Simulation summary

crystal; symmetry; case; functional; result; experimental value
rhombohedral TaTi3Si4C8; R3m, #160; under 4 GPa; DFT-r2SCAN; "lattice parameter along the a axis 3.167 angstrom; cell length c 64.23 angstrom; ρ 4.758 g/cm3; avg. NN distance r_NN 1.925 angstrom; minimum first-shell coordination distance d_min of Si 1.883 angstrom; largest Si–ligand distance in the first coordination shell 1.925 angstrom"; -
monoclinic Pb2ZnO2Cl2; C2/m, #12; (001) plane strained biaxially by +3%; r²SCAN+rVV10; "lattice parameter along the a axis 11.84 angstrom; b 3.904 angstrom; cell length c 7.354 angstrom; ρ 6.803 g/cm3; avg. NN distance r_NN 2.261 angstrom; minimum first-shell coordination distance d_min of Cl 2.681 angstrom"; -
tetragonal CsCo2Se2; I4/mmm, #139; Te substitutional on Se (Te_{Se}), substituted fraction x = 1/10; DFT-PBEsol; "lattice parameter along the a axis 3.856 angstrom; cell length c 14.34 angstrom; mean dopant-site bond length (CN = 4) 2.467 angstrom; volume change per atom 1.915 %"; -
Tl4CdI6; P4/mnc; -; optB88-vdW; "lattice parameter along the a axis 9.250 angstrom; cell length c 9.706 angstrom"; a = 9.222, c = 9.603 Å (diffraction)
orthorhombic ordered Al0.625Ga0.375N; C222, #21; under uniaxial strain of +0.75% in the [100] direction; DFT-HSE06; "lattice parameter along the a axis 5.844 angstrom; b 8.186 angstrom; cell length c 5.807 angstrom; ρ 5.454 g/cm3; avg. NN distance r_NN 2.022 angstrom; minimum first-shell coordination distance d_min of Ga 2.055 angstrom"; -
Mo4S3SeTe4; P3m1; Br substituting for Te (site 1 of 4), 1 in 12; r²SCAN+rVV10; "lattice parameter along the a axis 3.361 angstrom; cell length c 26.64 angstrom; mean dopant-site bond length (CN = 3) 2.596 angstrom; volume change per atom -0.934 %"; -
tetragonal CaMgAg5; I-4m2, #119; -; DFT-r2SCAN; "lattice parameter along the a axis 7.161 angstrom; cell length c 5.399 angstrom; ρ 7.243 g/cm3; avg. NN distance r_NN 2.809 angstrom; average distance between Ag and its 10 nearest neighbours 2.939 angstrom"; -
CdZnSi2P4; I-4; Hg substituting for Zn, 1 in 5; DFT-r2SCAN; "lattice parameter along the a axis 5.554 angstrom; cell length c 10.52 angstrom; mean dopant-site bond length (CN = 4) 2.542 angstrom; volume change per atom 1.118 %"; -
triclinic Ag2ZnBr2I2; P1, #1; -; DFT-PBEsol; "lattice parameter along the a axis 5.898 angstrom; b 6.075 angstrom; cell length c 7.329 angstrom; ρ 5.280 g/cm3; avg. NN distance r_NN 2.547 angstrom"; -
rhombohedral ordered NaSn0.5Ge0.5Cl3; R3, #146; -; DFT-r2SCAN; "lattice parameter along the a axis 7.298 angstrom; ρ 2.472 g/cm3; avg. NN distance r_NN 2.531 angstrom; minimum first-shell coordination distance d_min of Sn 2.568 angstrom; largest Sn–ligand distance in the first coordination shell 2.568 angstrom"; -
orthorhombic Sn2ZnO3; Pmn21, #31; -; DFT-HSE06; "lattice parameter along the a axis 3.324 angstrom; b 4.987 angstrom; cell length c 14.46 angstrom; ρ 4.862 g/cm3; avg. NN distance r_NN 1.995 angstrom; average distance between Zn and its 3 nearest neighbours 1.902 angstrom"; -
hexagonal Ti2Sn; P63/mmc; Er substitutional on Sn, 16.7% Er; DFT-PBEsol; "lattice parameter along the a axis 4.688 angstrom; cell length c 5.656 angstrom; mean dopant-site bond length (CN = 11) 2.950 angstrom; volume change per atom 1.383 %"; -
enargite-type Cu3SbS4; -; Ge substitutional on S (Ge_{S}) (site 3 of 3), substituted fraction x = 1/16; DFT-r2SCAN; "lattice parameter along the a axis 7.570 angstrom; b 6.491 angstrom; cell length c 6.370 angstrom; mean dopant-site bond length (CN = 4) 2.491 angstrom; volume change per atom 1.032 %"; -
Pt3Al; Pm-3m; Si substituting for Al, 1 in 8; DFT-r2SCAN; "lattice parameter along the a axis 3.887 angstrom; mean dopant-site bond length (CN = 12) 2.743 angstrom; volume change per atom -0.180 %"; -
ilmenite-type ZnGeO3; R-3, #148; Te substitutional on Ge (Te_{Ge}), substituted fraction x = 1/8; DFT-HSE06; "lattice parameter along the a axis 5.046 angstrom; cell length c 13.92 angstrom; mean dopant-site bond length (CN = 6) 2.126 angstrom; volume change per atom 3.523 %"; -
monoclinic Fe3Sn4; C2/m, #12; -; DFT-PBEsol; "lattice parameter along the a axis 12.22 angstrom; b 4.120 angstrom; cell length c 5.245 angstrom; ρ 8.515 g/cm3; avg. NN distance r_NN 2.570 angstrom; β (conventional cell) 108.4 degrees"; -
orthorhombic Y4CoCu3; Pmm2, #25; Ni substitutional on Co (Ni_{Co}), substituted fraction x = 1/4; DFT-r2SCAN; "lattice parameter along the a axis 3.755 angstrom; b 4.389 angstrom; cell length c 10.20 angstrom; mean dopant-site bond length (CN = 9) 2.852 angstrom; volume change per atom 0.176 %"; -
HfTa2Nb2; P-1; -; DFT-PBEsol; "lattice parameter along the a axis 2.900 angstrom; b 4.644 angstrom; cell length c 7.240 angstrom; ρ 13.20 g/cm3; avg. NN distance r_NN 2.830 angstrom; average distance between Hf and its 14 nearest neighbours 3.075 angstrom"; -
triclinic Hg7InS6Cl5; P-1, #2; -; DFT-r2SCAN; "lattice parameter along the a axis 7.495 angstrom; b 10.653 angstrom; cell length c 13.912 angstrom; lattice angle α 109.49 degrees; β 105.68 degrees; γ 93.13 degrees"; -
monoclinic CuBi2S3F; P21/m, #11; -; DFT-PBEsol; "lattice parameter along the a axis 7.330 angstrom; b 3.890 angstrom; cell length c 10.03 angstrom; ρ 7.234 g/cm3; avg. NN distance r_NN 2.446 angstrom; β (conventional cell) 106.7 degrees"; -
B1 KH; -; -; HSE06+D3; lattice parameter along the a axis 5.513 angstrom; a = 5.71 Å (rock salt)
tetragonal BaSe3; P-421m, #113; -; DFT-r2SCAN; "lattice parameter along the a axis 7.357 angstrom; cell length c 4.282 angstrom; ρ 5.362 g/cm3; avg. NN distance r_NN 2.630 angstrom; shortest Ba–X distance (X any atom) 3.377 angstrom"; a = 7.28, c = 4.25 Å (powder, Guinier X-ray diffraction), density = 5.52 g/cm³ (BaS3 type, X-ray powder diffraction)
orthorhombic Ba2Pt3PdGa4; C222, #21; -; DFT-PBEsol; "lattice parameter along the a axis 6.297 angstrom; b 6.345 angstrom; cell length c 10.23 angstrom"; -
trigonal Ga2AlPAs2; P3m1, #156; (0001) plane strained biaxially by +0.75%; DFT-r2SCAN; "lattice parameter along the a axis 3.989 angstrom; cell length c 9.665 angstrom; ρ 4.329 g/cm3; avg. NN distance r_NN 2.418 angstrom; minimum first-shell coordination distance d_min of Ga 2.374 angstrom; largest Ga–ligand distance in the first coordination shell 2.449 angstrom"; -